Bi4Sc2Sr3 [C2/m] by r2SCAN + SOC (remark: The undoped crystal's own electrons and holes change the coefficient by 10 μV/K or more up to 10¹⁸ per cm³ at 300 K, up to 10²⁰ at 600 K and up to 10²⁰ at 900 K, and the second set's often at heavier doping and lower temperature too. Those values hang on the gap, and on giving electrons and holes the same relaxation time. r2SCAN usually makes a gap too narrow) -> undoped conductivity over relaxation time (300 K) 0.033 ×10¹⁸ per Ω m s, undoped conductivity over relaxation time (600 K) 0.78 ×10¹⁸ per Ω m s, undoped conductivity over relaxation time (900 K) 2.4 ×10¹⁸ per Ω m s
AlCsSe3 [Cc] by AM05 -> lowest optical phonon at the zone centre (negative if imaginary) 18.48 cm⁻¹
Sb2OSeS [C2/m] by HSE06 hybrid DFT -> calculated band gap 1.62 eV
Fe2Li2O3 (201) [C2] by r2SCAN+U+rVV10 -> surface energy 0.87 J/m²
BiAcAs2 [Pm] by r2SCAN+rVV10 shifted to the HSE06 gap -> calculated onset above band gap 0.29 eV, onset of direct absorption at 10 per μm 0.82 eV, direct absorption at 589 nm 48 per μm, efficiency of an ideal solar cell 0.5 μm thick by direct absorption 5.6 %
ZnHf2P [P2_1/m] by r2SCAN meta-GGA -> reflectance (450 nm) 44 %, reflectance (550 nm) 46 %, reflectance (633 nm) 49 %, reflectance (650 nm) 49 %
NpPa3K4N8 [R-3m] by HSE06 hybrid DFT -> calculated band gap 2.30 eV
V4SiSb2 [I4/mcm] by r2SCAN + SOC -> orbital moments (spins along c, V) -0.012 μB, orbital moments (spins along a, V) -0.010 μB
ordered TcSe0.5S1.5 [P-1] by r2SCAN meta-GGA -> r2SCAN gap without the coupling 0.88 eV
MnPt2Cu6 [C2/m] by r2SCAN meta-GGA -> calculated band gap 0.00 eV
CaBa2B2Se4S2 [P-1] by GGA-PBEsol -> lattice constant a 6.672 Å, lattice constant b 6.743 Å, lattice constant c 8.035 Å, density 4.266 g/cm³, mean distance to the nearest neighbour 2.213 Å
Bi3Cd2Mg2K [R-3m] by PET-OMat-S (machine-learned potential) -> volume 33.6 Å³ per atom
Ca4SnGeTe6 [C2/m] by SevenNet-l3i5 (machine-learned potential) -> formation energy -1.11 eV per atom
KHfSe2F [P21/m] by HSE06 hybrid DFT -> calculated least direct gap 2.09 eV, calculated band gap with spin-orbit coupling 2.01 eV, calculated least direct gap with spin-orbit coupling 2.01 eV
Al4CoLa [Cmcm] by r2SCAN meta-GGA -> permittivity at 633 nm (ε1) 3.3, permittivity at 633 nm (ε2) 22
2H-WS2 [P6_3/mmc], substitutional Mg impurity at the W site by HSE06 hybrid DFT (remark: further charges may be stable) -> zero phonon line (hole capture at charge -2) 1.01 eV, relaxation energy (hole capture at charge -2) 0.04 eV, emission peak if radiative (hole capture at charge -2) 0.97 eV, emission width at 300 K (hole capture at charge -2) 0.11 eV
Ti4PN3 [P6_3/mmc] by r2SCAN meta-GGA -> field gradient Vzz (P) -2.94 ×10²¹ V/m², field gradient's asymmetry (P) 0.00
antifluorite Li2Se by PET-OMat (a learned potential that was trained on PBE), at its own relaxed structure and not DFT's -> volume 18.0 Å³ per atom; vs expt.: volume = 18.05 Å³/atom (diffraction)
Hf4Bi3Te [Pmmn] by r2SCAN+rVV10 -> states at the Fermi level per eV per atom of its element (Hf 5d) 0.48, states at the Fermi level per eV per atom of its element (Bi 6s) 0.027, states at the Fermi level per eV per atom of its element (Bi 6p) 0.33, states at the Fermi level per eV per atom of its element (Te 5s) 0.016, states at the Fermi level per eV per atom of its element (Te 5p) 0.15
Hf4C3N [R-3m] by r2SCAN meta-GGA -> calculated band gap 0.00 eV
Ga5In3P2As6 [R3m], +2.4% shear deformation between [1-100] and [0001] by HSE06 hybrid DFT -> calculated smallest direct gap 0.641 eV, energy relative to the unstrained cell 1.517 meV/atom, shear stress 0.828 GPa
WYN3 [C2/c], substitutional O impurity at the N site, Wyckoff site 8f, x = 0.13, y = 0.24, z = 0.15 by r2SCAN with HSE06 band edges (remark: further charges may be stable) -> unpaired electrons (charge +1) 0.00, unpaired electrons (charge 0) 1
Mg3Zn4S5Se2 [R3m], Br substituting for Se (next to 4 Mg), 1 in 6 by GGA-PBEsol -> calculated widest gap near the Fermi level 1.409 eV, calculated gap between filled and empty levels 0.000 eV
P4mm BaTiO3(100) on P4mm PbTiO3(100) by r2SCAN+rVV10 with HSE06 band edges -> valence offset (film less substrate) -0.941 eV, conduction offset (film less substrate) -0.514 eV